DFT results

Crystal & Space group & Case & Theory & Result & measured \\
\hline
TiMoBeGe & P21/m & - & r²SCAN & volume 13.6 A^3/atom & - \\
2H-AlN & - & -2.25% (0001) biaxial strain & PBEsol & lowest optical phonon frequency at Γ (imaginary shown as negative) 225.2 cm^-1; orientation-averaged phonon thermal conductivity at 300 K 359.9 W/m-K; lattice thermal conductivity perpendicular to the c axis at 300 K 372.9 W/m-K; c-axis component of the lattice thermal conductivity tensor at 300 K 334.1 W/m-K; lattice thermal conductivity (κ$_{xx}$ + κ$_{yy}$ + κ$_{zz}$)/3 at 300 K with one isotope per element 360.5 W/m-K & unstrained AlN (P63mc): thermal conductivity 285 W/(m K) (295 K), thermal conductivity 180 W/(m K) (substrate ceramic), thermal conductivity 260 W/(m K) (ceramic, >99.8% purity) \\
AgTe$_{2}$ & C2 & - & r²SCAN & magnetic moment 0.00 μB per atom & - \\
PaCsS$_{3}$ & Pm$\bar{3}$m & - & r²SCAN+rVV10 & magnetic moment 0.00 μB per atom & - \\
CuInS2 & R-3m & - & PET-OMAD-S (machine-learned potential) & c$_{44}$ 2.27 GPa; Poisson's ratio ν$_{H}$ in the Hill approximation 0.417 & - \\
HgO$_{2}$ & C2/m & - & optB86b-vdW & magnetic moment 0.00 μB per atom & - \\
YPdAs & P63mc & - & r²SCAN & ΔE vs. competing phases 17 meV per atom & - \\
La$_{2}$AsH$_{3}$ & P$\bar{3}$m1 & - & r²SCAN & density 5.80 g/cm³ & - \\
Bi$_{2}$NbTa & P4mm & - & PBE & volume 25.6 A^3/atom & - \\
TiVCN & P3m1 & - & AM05 & near-Fermi-level density of states (DOS, window half-width ≈ 0.2 eV) 0.909 states/eV per atom; average v$_{F}$ 2.065 10⁵ m/s; spin polarisation of the electronic states near the Fermi level 6.33 %; max. atomic spin moment m$_{s}$ 0.138 μB & - \\
NiB$_{2}$ & P6/mmm & - & r²SCAN & density 5.66 g/cm³; cohesion energy 5.53 eV per atom & - \\
In$_{2}$Te$_{4}$O$_{11}$ & C2/c & treated as non-magnetic & r²SCAN & shear modulus 30 GPa; E 73.6 GPa & - \\